Compound  Symmetry  Functional  Bulk modulus [GPa]  observed
ScMg2Zn3  No. 164  r²SCAN  67  -
CsCl-type HfCo  -  r²SCAN  151  -
HfCuGa5  P4/mmm  PET-OMat-S (machine-learned potential)  85  -
KBrF2  No. 194  BLYP  18  -
YAu4In  No. 65  r²SCAN  112  -
Zr4Rh5Ir  No. 12  r²SCAN  198  -
Ga6P3AsSb2  No. 156  r²SCAN  68  -
cubic lanthanum gallate  -  r²SCAN  200  LaGaO3 (Pnma): bulk modulus 172 GPa (isothermal equation of state from diffraction to 2.2 GPa)